DFT results

crystal & symmetry & case & theory & remark & result & expt. \\
\hline
CoNiTi2O6 & R3 & +3.6% uniaxial strain along [0001] & DFT-r2SCAN & not the ground state & maximum local spin moment 2.530 Bohr magnetons; E_strained − E_unstrained 8.731 meV atom⁻¹; uniaxial stress σ (positive in tension) 7.773 GPa & - \\
cubic Laves phase SrPd2 & - & - & DFT-PBE & - & atomic volume 21 A^3/atom & volume = 19.77 Å³/atom (diffraction) \\
Pr3Nb2N6 & I4/mmm & - & DFT-r2SCAN & - & formation energy from the elements -1.5 eV/atom & - \\
BiSbSe3 & R3m & nanosheet, 3 layers & PBE+D3(BJ) & - & energy of cleavage 0.4 J/m² & - \\
TaNi2 & I4/mmm & +1% uniaxial strain along [110] & DFT-PBEsol & - & mean transverse normal strain -0.225 % & - \\
CdO & Fm-3m & +1.5% biaxial strain in the (111) plane, other dimensions held & PBE+D3(BJ) & - & lowest zone-centre optic mode frequency (negative when imaginary) 222.1 1/cm & - \\
rhombohedral Al4C3 & - & +2.4% uniaxial strain along [0001] & DFT-PBEsol & - & elastic constant C33 320.1 GPa; elastic constant C44 99.85 GPa; E_strained − E_unstrained 6.841 meV atom⁻¹; uniaxial stress σ (positive in tension) 7.948 GPa; Voigt-Reuss-Hill Poisson ratio ν_VRH 0.210; polycrystalline longitudinal elastic wave velocity vl 10.14 km s⁻¹ & - \\
Li2(OH)Cl & P4mm & - & r2SCAN+rVV10 & - & theoretical density 1.96 g/cc; E_hull (compound itself excluded from the hull) 6 meV atom⁻¹; cohesive energy 3.80 eV/atom & - \\